Calculated properties

formula & symmetry & case & method & remark & result & lab value \\
\hline
Rb2LiAuH4 & Fddd & - & r²SCAN & - & density-of-states mass of conduction electrons 0.71 m_e; electron effective density of states (Nc) at 300 K 1.5e+19 cm⁻³; E_CB2 − E_CB1 0.93 eV; hole effective mass 2.4 m_e; hole DOS effective mass 4.1 m_e; N_v at 300 K 2.1e+20 cm⁻³ & - \\
amorphous Ge28Te52S20 & - & - & r2SCAN with HSE06's shift & a learned potential made the glass & refractive index at a wavelength of 1550 nm 3.808 & - \\
Pb2HfSnO6 (lead hafnium tin oxide) & R3 & neutral Hf-on-Pb antisite (Hf_Pb) (site 1 of 2), 30-atom cell & HSE06 & - & mean outward displacement of first-shell atoms from the defect site -0.497 Å; maximum host-atom displacement 1.135 Å & - \\
CrGeTe3 & R-3 & - & r2SCAN+rVV10 & - & T_C 127 K; mean-field ordering temperature 224 K; θ_CW 224 K; magnon bandwidth 80 meV; spin-wave stiffness coefficient 102 meV Å²; exchange stiffness parameter 0.86 pJ/m & Curie temperature 61 K (bulk, approximate), spin stiffness 38 meV Å² (give or take 7, a mean over directions, at low temperatures, from magnetisation by Bloch's law, on single crystals) \\
SnO2 & R-3m & - & BEEF-vdW & - & calculated smallest valence-to-conduction band gap at the same k-point 1.980 eV & SnO2 (P42/mnm): band gap 3.5 eV (approximate) \\
W2IrAg & Pmmm & - & optB88-vdW & - & DOS within ~0.2 eV of E_F 0.581 states/eV per atom; avg. Fermi velocity v_F 4.447 10⁵ m/s & - \\
CuPd(110) on N-ended TaN(10−12) (tungsten carbide structure) & - & - & r2SCAN+rVV10 & - & work of separation 2.10 J/m^2; work of adhesion (lesser of the work of separation and twice the metal surface energy) 2.10 J/m^2; contact angle 85.6 °; separation between the metal and substrate slabs 1.71 Å & - \\
intermetallic Ba3Zn3In8 & Immm & - & r²SCAN & - & n(Ba 5p) per atom summed over filled states 5.9; Ba 5p-band center vs. E_F (occupied states) -13.81 eV; n(Zn 3d) per atom summed over filled states 10; Zn 3d-band center vs. E_F (occupied states) -7.41 eV; n(In 5s) per atom summed over filled states 1.3; In 5s-band center vs. E_F (occupied states) -5.44 eV & - \\
CsNaLiH3 & Cmcm & - & r²SCAN & - & hole effective mass along [001] 0.57 m_e; hole mass along the a-axis 0.69 m_e; hole effective mass along [010] 4.8 m_e & - \\
PtAsP & P21/c & - & r²SCAN & - & Pt-5d N(E_F) per eV per Pt atom 0.029; As-4s N(E_F) per eV per As atom 0.008; As-4p N(E_F) per eV per As atom 0.030; P-3p N(E_F) per eV per P atom 0.030 & - \\
Sr5O4Se & C2/m & - & r²SCAN & doubtful & m_h* (harmonic average over directions) 0.714 m_e & - \\
delafossite CuScO2 & R-3m & F substituting for O (F_O) & r2SCAN with HSE06 band edges & - & unpaired electron count at charge +1 0.00; unpaired electron count at charge 0 1; unpaired electron count at charge -1 0.00 & - \\